As measured, SnS (orthorhombic, Pnma) at ambient pressure has a band gap of 1.08 eV (single crystal, 300 K, indirect, optical absorption). At the PBE0-1/3 level, alpha-SnS (Pnma) (at 3 GPa) shows a calculated energy band gap of 1.94 eV.

According to r²SCAN+rVV10, Ca2Sn3Bi3 (P-62m) has a D(E$_{F}$) with spin-orbit interaction of 0.42 per eV per atom.

In the lab, unstrained RuO2 (P42/mnm) shows a plasma energy of 5.22 eV (Drude term of Drude-Lorentz fit, bulk). At the PBEsol level, rutile-type RuO$_{2}$ (+0.5% uniaxial strain parallel to [100]) shows an average DOS within approximately ±0.2 eV of the Fermi level of 0.587 states/eV per atom, a ħω_p (directional average) of 3.654 eV, a (ρλ)_avg over directions of 11.58 10⁻¹⁶ Ω m², an E(ε) − E(0) of 0.069 meV/atom and a uniaxial stress (tension positive) of 0.451 GPa.

According to PET-MAD-S 1.6 (machine-learned potential), Sc$_{6}$BC (P2/m, monoclinic) (+1.6% equibiaxial strain in (001), other strain components zero) has an E(ε) − E(0) of 5.147 meV/atom and a direction-averaged in-plane stress σ$_{ip}$ (positive for tension) of 2.429 GPa.

When CaAl2Si2O7(OH)2·H2O (Cmcm) is measured, the volume is 8.89 Å³/atom (296 K, diffraction). At the B3LYP level, CaAl2Si2O7(OH)2·H2O (Cmcm) shows a cell volume per atom of 9.1 Å3/atom.

According to r²SCAN + SOC, electron transport in 51R-SiC has a thermoelectric power at 600 K and a carrier density of 1e+18 cm⁻³ of -524 μV K⁻¹, a thermoelectric power at 600 K and a carrier density of 1e+19 cm⁻³ of -326 μV K⁻¹, a thermoelectric power at 600 K and a carrier density of 1e+20 cm⁻³ of -136 μV K⁻¹ and a thermoelectric power at 600 K and a carrier density of 1e+21 cm⁻³ of -76 μV K⁻¹.

At the r2SCAN level, HfNb$_{3}$Mn$_{4}$ (P4/mmm, tetragonal) shows an interband imaginary permittivity ε″ at 0.5 eV of 10, an interband imaginary permittivity ε″ at 0.75 eV of 12, an interband imaginary permittivity ε″ at 1 eV of 14, an interband imaginary permittivity ε″ at 1.25 eV of 18, an interband imaginary permittivity ε″ at 1.5 eV of 29 and an interband imaginary permittivity ε″ at 2 eV of 38.

When Fe (Im-3m) at ambient pressure is measured, the bulk modulus is 170 GPa (293 K). According to r2SCAN, Fe (Fm$\bar{3}$m, cubic) (under 5 GPa) (remark: doubtful) has a bulk modulus of 338 GPa.

According to MACE-MPA-0 (machine-learned potential), ordered InP$_{0.5}$As$_{0.5}$ (P3m1, trigonal) (remark: without LO-TO splitting) has an ω$_{max}$(Γ) of 323 1/cm.

At the r2SCAN level, K$_{3}$Hg$_{4}$F$_{12}$ (Im$\bar{3}$, cubic) shows a main component V$_{zz}$ of the EFG tensor at K of -2.12 ×10²¹ V/m², an EFG asymmetry (K) of 0.62, an unsigned quadrupole coupling constant (QCC) of K of 3.09 MHz, a maximum potassium nuclear quadrupole resonance (NQR) frequency of 1.64 MHz, a main component V$_{zz}$ of the EFG tensor at F of 14.3 ×10²¹ V/m² and an EFG asymmetry (F) of 0.06.

At the HSE06 level, a defect pair of carbon on the nitrogen site and carbon on the boron site in zinc-blende BN shows a (+1/0) donor level above the valence band of 0.10 eV and a (+1/0) donor level below the conduction band of 5.70 eV.

According to r²SCAN+U, Sr$_{3}$LaMn$_{4}$O$_{12}$ (P$\bar{4}$2m, tetragonal) has a ⟨q$_{Bader}$⟩(Sr) of 1.62 e, a ⟨q$_{Bader}$⟩(La) of 2.17 e, a ⟨q$_{Bader}$⟩(Mn) of 1.96 e and a ⟨q$_{Bader}$⟩(O) of -1.24 e.

At the HSE06 + SOC level, electron transport in CuPO$_{3}$ (R$\bar{3}$, rhombohedral) shows a peak relaxation-time-normalized power factor at room temperature of 3.8 ×10¹⁰ W/(m K² s), a peak relaxation-time-normalized power factor at 600 K of 9.8 ×10¹⁰ W/(m K² s) and a peak relaxation-time-normalized power factor at 900 K of 15 ×10¹⁰ W/(m K² s).

At the PBEsol level, neutral interstitial nitrogen in Hf$_{2}$GeSb (R3m, rhombohedral) (28-atom supercell, referenced to the pure elements) shows an energy of formation of -0.42 eV.

According to r2SCAN, Y3Pt8Au (R3m) has a cell volume per atom of 18.3 Å3/atom.

At the PBEsol level, Co3Ni (P4/mmm) shows a crystal density of 9.424 g/cm³, an avg. NN distance r$_{NN}$ of 2.441 Å, a lattice constant a of 2.443 Å, a length of lattice vector c of 6.951 Å and an average distance from the Co site to its first coordination shell of 2.558 Å.

According to a dielectric-dependent hybrid + SOC, NaNbO3/KTaO3 on SrTiO3(001) has a valence band discontinuity ΔE$_{v}$ (positive if higher in NaNbO$_{3}$) of 0.098 eV, a calculated energy gap of NaNbO$_{3}$ of 3.481 eV and a calculated energy gap of KTaO$_{3}$ of 3.854 eV.

According to HSE06, Ge$_{2}$Si$_{7}$C (Imm2, orthorhombic) (applied [010]–[100] shear of +4.5%) has a calculated lowest direct bandgap of 0.392 eV.

According to WC, Pd$_{3}$CuO (Pm$\bar{3}$m, cubic) has an average DOS within approximately ±0.2 eV of the Fermi level of 0.556 states/eV per atom, a G$_{Hill}$ of 23.39 GPa, a modulus of elasticity (Hill average) of 67.06 GPa, a C$_{11}$ of 256.6 GPa, a C$_{12}$ of 124.3 GPa and a C$_{44}$ of 9.58 GPa.

According to r²SCAN with HSE06 band edges, an oxygen vacancy in Zn$_{4}$P$_{6}$ON$_{12}$ (I$\bar{4}$3m, cubic) (remark: further charges may be stable) has a zero-phonon line for electron capture in charge state +2 of 2.70 eV, a structural relaxation energy after a defect of charge +2 captures an electron of 1.55 eV, a ⟨ħω⟩ (e⁻ capture, initial q = +2) of 30 meV, a HR factor S, lower limit (e⁻ capture, charge state +2) of 51.7, a configuration-coordinate crossing-point barrier for electron capture by the +2 charge state of 0.21 eV and a PL peak position for radiative electron capture by the +2 charge state of 1.15 eV.

According to r²SCAN+rVV10, P6$_{3}$/mmc La(0001) on P6$_{3}$/mmc WSe$_{2}$(0001) (remark: this method failed a lab check: work of separation) has a work of separation W$_{sep}$ of 1.04 J/m2.

At the r2SCAN level, La$_{3}$Cu$_{4}$Ge$_{2}$ (C2/m, monoclinic) shows a resistivity × MFP, worst axis of 60.1 ×10⁻¹⁶ Ω m².

At the r2SCAN level, Y$_{3}$BiO$_{6}$ (Cmc2$_{1}$, orthorhombic) shows a calculated energy gap of the non-polar reference of 1.01 eV.

According to HSE06 + SOC, ordered Cd$_{0.2}$Zn$_{0.8}$Te$_{0.8}$Se$_{0.2}$ (Imm2, orthorhombic) has a σ$_{aa}$/τ at zero doping and T = 900 K of 5.6e-05 ×10¹⁸ per Ω m s, an undoped conductivity σ along lattice vector b divided by scattering time τ at 900 K of 5.2e-05 ×10¹⁸ per Ω m s and an undoped conductivity σ along lattice vector c divided by scattering time τ at 900 K of 5.4e-05 ×10¹⁸ per Ω m s.

At the PBEsol level, neutral interstitial oxygen in WC-type ZrSe (P$\bar{6}$m2, hexagonal) (simulation box of 54 atoms) shows an average DOS within approximately ±0.4 eV of the Fermi level of 0.189 states/eV per atom.

At the r2SCAN level, SnReF$_{6}$ (Fm$\bar{3}$m, cubic) shows a largest on-site spin moment (sphere-integrated) of 1.50 Bohr magnetons.

According to r²SCAN+U+rVV10, Cs2HgWCl6 (R-3m) has a formation energy of -1.45 eV/atom.

According to HSE06, YTi$_{2}$O$_{5}$ (Pmn2$_{1}$, orthorhombic) (remark: without scattering by spins, k-mesh untested) has a phonon thermal conductivity along a at room temperature from the BTE with HSE06 force constants of 6.42 W/(m K), a lattice thermal conductivity along the b axis at room temperature from the Boltzmann transport equation with HSE06 of 4.33 W/(m K), a lattice thermal conductivity along the c axis at room temperature (BTE, HSE06) of 3.97 W/(m K), an average lattice thermal conductivity without isotope scattering at room temperature from the Boltzmann transport equation using HSE06 of 4.92 W/(m K) and a lattice contribution to the thermal conductivity at room temperature, maximum over all directions (Boltzmann transport, HSE06) of 6.42 W/(m K).

At the r2SCAN level, CaY$_{2}$Zn$_{3}$ (P4/mmm, tetragonal) shows an interband imaginary permittivity ε″ at 3 eV of 12 and an interband imaginary permittivity ε″ at 5 eV of 4.4.

At the HSE06 level, bromine on the tellurium site (5-fold site) in Sc$_{4}$Te$_{4}$Se (C2/m, monoclinic) (site fraction 1/12) shows an average DOS within approximately ±0.4 eV of the Fermi level of 0.354 states/eV per atom.

According to r²SCAN+rVV10, P-6m2 WC(10-10) on Pnma BeAl2O4(100) (remark: this method failed a lab check: work of separation) has a work of separation W$_{sep}$ of 1.33 J/m2.

At the r²SCAN shifted to the HSE06 gap level, GaNb(PO$_{4}$)$_{2}$(SO$_{4}$) (Cc, monoclinic) shows a long-wavelength limit of the optical refractive index n$_{∞}$ of 1.73, a high-frequency dielectric constant of 3.00, a 589 nm refractive index of 1.77, a long-wavelength birefringence of 0.041, a birefringence value (Δn) at λ = 589 nm of 0.049 and an Abbe value of 27.